DFT results

Crystal	Symmetry	System	Theory	Remark	Bulk modulus K [GPa]	experimental value
orthorhombic Hf₂TiAu₂B₄	Immm	-	r2SCAN	-	215	-
tetragonal YNbGe	P4/nmm	-	r2SCAN	-	107	-
orthorhombic CaPdSi₂	Cmcm	-	r2SCAN	-	96	-
tetragonal SrCoRhSi₂	I-4m2	-	r2SCAN	-	84	-
hexagonal FePd₅	P-62m	-	r2SCAN	-	185	-
rhombohedral Ba₂MgIrO₆	R-3m	-	r2SCAN	-	116	-
monoclinic Zn₂HfSnN₄	Pc	-	r2SCAN	-	153	-
orthorhombic Y₂Ni₂Ga	Immm	-	r2SCAN	-	99	-
tetragonal TiPd	P4/nmm	non-spin-polarized	r2SCAN	-	154	-
tetragonal Sc₃Mg₂Zr	P4/mmm	-	r2SCAN	-	57	-
cubic SrCu₃Zr₄O₁₂	Im-3	-	r2SCAN	-	201	-
hexagonal V₃AlC₂	P6₃/mmc	-	r2SCAN	-	211	-
monoclinic InGaAl₂O₆	C2/c	-	r2SCAN	-	125	-
GaSiSe	R-3m	-	r2SCAN+rVV10	-	40	-
TcRu3	P-6m2	-	r2SCAN	-	337	-
monoclinic Na₄SiGeO₆	Cm	superlattice with a 1 + 1 repeat	SOGGA	-	61	-
monoclinic LiMgAl₃H₁₂	P2₁/c	-	r2SCAN	-	12	-
Ta10Ge7	P-31m	-	r2SCAN	-	204	-
Y8CuAg2	C2/m	-	r2SCAN	-	52	-
monoclinic LaYTa₂O₈	C2	-	r2SCAN	-	150	-
tetragonal NaInS₂	I-42d	-	PET-OMat-S (machine-learned potential)	-	31	-
Ba4FeRh2O9	P321	-	r2SCAN+U	-	112	-
monoclinic Ti₆FePd	C2/m	-	r2SCAN	-	133	-
orthorhombic FePd₃	Imm2	-	r2SCAN	-	176	FePd3 (atomically ordered cubic (Cu3Au type), Pm-3m): bulk modulus 183 GPa (high-pressure powder neutron diffraction)
rhombohedral Bi₅Al₃Cl₁₂	R-3c	-	r2SCAN+rVV10	-	20	-
monoclinic ordered Sn₀.₅Ge₀.₅F₃	C2/m	-	r2SCAN	-	28	-
Cs5InTe4	I222	-	r2SCAN+rVV10	-	9	-
cubic RbRaAs	F-43m	-	r2SCAN	-	21	-
hexagonal Lu₂Ni₃Si	P6₃/mmc	-	r2SCAN	-	142	-
tetragonal RhCo₂Ir₂Al₅	P4/mmm	-	HSE06	doubtful	191	-
hexagonal ScPdGa	P-62m	-	PET-OMat-S (machine-learned potential)	-	104	-
monoclinic CaAu₂Sn₃	C2/m	-	r2SCAN	-	60	-